Calculated properties

- AcPtPO (space group I4/mmm), no spin: r2SCAN+rVV10 atomic volume 18.6 A^3/atom
- wurtzite aluminium antimonide: r2SCAN meta-GGA atomic volume 29.4 A^3/atom [experiment: AlSb (F-43m): volume = 28.86 Å³/atom (diffraction)]
- perovskite potassium zinc trifluoride: AFQMC atomic volume 13.3 A^3/atom [experiment: volume = 13.29 Å³/atom (diffraction)]
- Pd7Ag3 (space group C2/m), no spin: r2SCAN meta-GGA atomic volume 15.6 A^3/atom
- rhombohedral Al2Cu3AgNi2 (space group R3m): r2SCAN meta-GGA atomic volume 12.4 A^3/atom
- KLi2AcAs2 (space group C2/m): r2SCAN meta-GGA atomic volume 26.0 A^3/atom
- orthorhombic Cu2NiCo (space group Imm2): PET-OMat-S (machine-learned potential) atomic volume 11.3 A^3/atom
- rhombohedral CdCN2 (cadmium carbodiimide) (space group R-3m), -0.75% uniaxial strain along [11-20]: GGA-PBEsol atomic volume 13.0 A^3/atom [experiment: unstrained CdCN2 (R-3m): volume = 13.10 Å³/atom (diffraction)]
- tetragonal Al2Sr2TlF11 (space group I4/mmm): r2SCAN meta-GGA atomic volume 14.3 A^3/atom
- hexagonal ZnZr6Sb2 (space group P-62m): r2SCAN meta-GGA atomic volume 22.0 A^3/atom
- hexagonal Bi2NiMn6 (space group P-62m), -2% biaxial strain in the (10-10) plane: GGA-PBEsol atomic volume 15.9 A^3/atom
- orthorhombic AgY3N (space group Pnma): r2SCAN meta-GGA atomic volume 21.6 A^3/atom